{"compound": "Cs2GeP2", "space_group": "Ibam", "method": "r2SCAN", "magnetic moment [μB per atom]": 0.00}
{"compound": "europium orthoniobate", "space_group": "I41/amd", "method": "r2SCAN", "remark": "the magnetic order is undecided", "magnetic moment [μB per atom]": 1.00}
{"compound": "SmZn", "space_group": "Pm-3m", "method": "r2SCAN", "remark": "4f moments left out", "magnetic moment [μB per atom]": 0.00, "experiment": "saturation moment per atom 0.035 μB (CsCl type)"}
{"compound": "IrEuSi", "space_group": "Pnma", "method": "r2SCAN", "magnetic moment [μB per atom]": 0.00}
{"compound": "Cu2Ti", "space_group": "Cmcm", "method": "r2SCAN", "magnetic moment [μB per atom]": 0.00}
{"compound": "TiCsF4", "space_group": "Imma", "method": "r2SCAN", "magnetic moment [μB per atom]": 0.00}
{"compound": "UNiF6", "space_group": "R-3", "method": "r²SCAN+rVV10", "magnetic moment [μB per atom]": 0.00}
{"compound": "Cr3CdO6", "space_group": "R3", "method": "r2SCAN", "magnetic moment [μB per atom]": 0.00}
{"compound": "TaAgTl2S4", "space_group": "C2", "method": "r²SCAN+rVV10", "magnetic moment [μB per atom]": 0.00}
{"compound": "Li2Ca2C3O9", "space_group": "R3", "method": "PBEsol", "magnetic moment [μB per atom]": 0.00}
{"compound": "trichlorine nitride", "space_group": "Cmc21", "method": "HSE06+D3", "magnetic moment [μB per atom]": 0.00}
{"compound": "mercury gallium telluride", "space_group": "Pc", "method": "r2SCAN", "magnetic moment [μB per atom]": 0.00}
{"compound": "VIBr", "space_group": "Pna21", "method": "r2SCAN", "magnetic moment [μB per atom]": 1.00}
{"compound": "HfZrO4", "space_group": "P-4m2", "method": "r²SCANh", "magnetic moment [μB per atom]": 0.00}
{"compound": "Mn2La2Ge3Si", "space_group": "I-4m2", "method": "r2SCAN", "magnetic moment [μB per atom]": 0.04}
{"compound": "SrBiI", "space_group": "P4/nmm", "method": "r²SCAN+rVV10", "magnetic moment [μB per atom]": 0.00}
{"compound": "PbFCl-type bismuth(III) oxybromide", "method": "HSE06", "magnetic moment [μB per atom]": 0.00}
{"compound": "LiNbO3-type gallium iron oxide", "method": "r2SCAN", "magnetic moment [μB per atom]": 0.00, "experiment": "FeGaO3 (orthorhombic Pc2_1n, Pna21): saturation moment per atom 0.09 μB (ceramic, 5 K, vibrating sample magnetometry)"}
{"compound": "Ba2KGe2Cl", "space_group": "Cmmm", "method": "PBEsol", "magnetic moment [μB per atom]": 0.00}
{"compound": "AlInSrSe4", "space_group": "Ama2", "method": "r²SCAN+rVV10", "magnetic moment [μB per atom]": 0.00}
{"compound": "Pd2MnZr", "space_group": "Fm-3m", "method": "r2SCAN", "magnetic moment [μB per atom]": 1.16}
{"compound": "Cu3SeS5", "space_group": "P2/m", "method": "r²SCAN+rVV10", "magnetic moment [μB per atom]": 0.00}
{"compound": "PbFCl-type CaBrF", "space_group": "P4/nmm", "method": "r2SCAN", "magnetic moment [μB per atom]": 0.00}
{"compound": "WMnCs2O6", "space_group": "P-6m2", "method": "r²SCAN+U", "magnetic moment [μB per atom]": 0.00}